Simulation summary

We ran r2SCAN on hexagonal zirconium monoxide (T/K = 300) and found that its cubic forces at classical thermal displacements percent of harmonic is 13, its four phonon percent of heat carrying phonons scattering is 2 and its tunnelling percent of conductivity is 0.00.
When Mn3WO6 (R-3, #148) is calculated with r2SCAN+U+rVV10 (remark: the magnetic order is undecided), the magnetic moment is 0.00 μB/atom.
Experiment gives SrSiO3 (C2/c) at ambient pressure a volume of 14.92 Å³/atom (293 K, diffraction). When cubic perovskite strontium metasilicate (under 10 GPa pressure) is calculated with AFQMC, the volume is 9.4 Å³/atom.
We ran HSE06 on TlSeO2F (P21/m, #11) and found that its theoretical smallest direct gap is 3.965 eV.
When Ag4GaAl7 (P-3m1, #164) is calculated with r2SCAN, the electrons per atom (filled shells, Al 3p) is 2.2 and the band centre from the Fermi level (filled shells, Al 3p) is -4.32 eV.
As measured, FePd3 (Pm-3m) has a saturation moment per atom of 1.06 μB (Cu3Au type, 300 K). We ran LAK on L12 FePd3 (Pm-3m, #221) and found that its magnetic moment is 1.08 μB/atom.
We ran r2SCAN+rVV10 on KPbHgCl5 (C2/c, #15) and found that its electrons per atom (filled shells, K 3p) is 6.0, its band centre from the valence band top (filled shells, K 3p) is -12.10 eV, its electrons per atom (filled shells, Pb 6s) is 2.0, its band centre from the valence band top (filled shells, Pb 6s) is -5.88 eV, its electrons per atom (filled shells, Pb 6p) is 1.2 and its electrons per atom (filled shells, Hg 5d) is 10.
We ran r2SCAN+rVV10 on C15H9ClO (P21, #4) and found that its electron density of states mass is 5.2 m_e, its effective density of conduction states at 300 K is 3e+20 per cm³, its distance to the next conduction band is 0.00 eV, its hole mass is 5.0 m_e, its hole density of states mass is 8.8 m_e and its effective density of valence states at 300 K is 6.5e+20 per cm³.
We ran r2SCAN+rVV10 on Ac3MgIr (Imm2, #44) and found that its elongation of the equilibrium shape is 1.02, its flatness of the equilibrium shape is 1, its share of the equilibrium shape on its main form of face is 20 %, its mean surface energy of the equilibrium shape is 0.86 J/m², its formation energy of a 5 nm particle is -0.169 eV per atom and its sphericity of the equilibrium shape is 0.97.
We ran r2SCAN on NaTlMgF6 (P42nm, #102) and found that its volume is 13.5 Å³/atom.
We ran r2SCAN on La3Ag4Sn4 (Immm, #71) and found that its states at Fermi level with spin-orbit coupling is 0.25 per eV per atom.
We ran HSE06 on BaMg2Bi2 (I4/mmm, #139) and found that its theoretical least direct gap is 0.85 eV, its theoretical band gap with spin-orbit coupling is 0.12 eV and its theoretical least direct gap with spin-orbit coupling is 0.41 eV.
We ran r2SCAN+rVV10 with HSE06 band edges on the B_Si defect in dehydroxylated pyrophyllite (Al2Si4O11) (on the 2i (0.23, 0.51, 0.7) site) (remark: further charges may be stable) and found that its unpaired electrons (charge 0) is 1 and its unpaired electrons (charge -1) is 0.00.
We ran LDA on Sr5CaCu12Si6Se24 (C2, #5) and found that its formation energy is -0.71 eV/atom.
We ran MS2 on the In_Ca defect in CaBiO2I (I4mm, #107) (sublattice concentration 1/5) (remark: doubtful: it includes the strain energy of another functional's geometry) and found that its substitution energy is 4.46 eV.
When Ge2SiN4 (Imma) (-1.5% biaxial strain in the (001) plane) is calculated with r2SCAN (remark: without LO-TO splitting), the highest zone-center phonon is 925 cm-1.
We ran the study of a defect in HSE06 (with r2SCAN's lattice and size correction) on interstitial H in Ba3Sn2P4 (P21/c) and found that its defect's donor level by HSE06, below the conduction-band bottom is 0.23 eV, its defect's acceptor level by HSE06, above the valence-band top is 1.15 eV, its defect's deepest level by HSE06, from the nearer band edge is 0.23 eV and its formation energy of interstitial H⁺ at the valence-band top, from H2 gas, by HSE06 is 0.02 eV.
We ran r2SCAN+rVV10 on a-Sb43S57 (remark: a learned potential made the glass) and found that its electronic dielectric constant is 8.80 and its static dielectric constant is 21.0.
When BaNi2Si (Pmmn, #59) is calculated with r2SCAN, the formation energy is -0.47 eV/atom.
When MgZn2Hg2Te5 (Imm2, #44) is calculated with PET-OMat-S (machine-learned potential), the shear modulus (Hill average) is 15.85 GPa, the Young's modulus (Hill average) is 41.55 GPa, the Poisson's ratio (Hill average) is 0.311, the longitudinal speed of sound in a polycrystal is 3.115 km/s, the transverse speed of sound in a polycrystal is 1.633 km/s and the elastic Debye temperature is 168.9 K.
When MnFe15 (Pm-3m) is calculated with r2SCAN, the permittivity at 633 nm (ε1) is -5.9 and the permittivity at 633 nm (ε2) is 19.
We ran r2SCAN on Mo3B2 (201) (P4/mbm, #127) (B termination above Mo) and found that its tensile surface stress averaged over directions is 3.5 N/m.
We ran r2SCAN+rVV10 on SnBi2 (C2/m, #12) and found that its mean Bader basin volume (Sn) is 28.9 Å³ and its mean Bader basin volume (Bi) is 33.3 Å³.
When BaZn2O3 (Immm, #71) (lattice parameters set to SrZn2O3 values) is calculated with SevenNet-0 (machine-learned potential), the shear modulus (Hill average) is 57.60 GPa, the Young's modulus (Hill average) is 154.4 GPa, the Poisson's ratio (Hill average) is 0.340, the longitudinal speed of sound in a polycrystal is 5.888 km/s, the transverse speed of sound in a polycrystal is 2.898 km/s and the elastic Debye temperature is 414.6 K.